cubic ScPt3(100)/cubic CuI(100) interface / r2SCAN+rVV10 (remark: this method failed a lab check: work of separation) / work of interfacial separation 1.52 J/m²
ZrPt2S2Se4 (Cm) / r2SCAN+rVV10 (remark: doubtful: it includes the strain energy of another functional's geometry) / enthalpy of formation -0.84 eV/atom
Ta8WRe3Au12 (P4mm) / r²SCAN / enthalpy of formation -0.15 eV/atom
CaY2Be2P4ON10 (P4bm) / PBEsol ΔSCF, scaled to measurement / estimated lowest 4f→5d absorption energy of Ce³⁺ 3.44 eV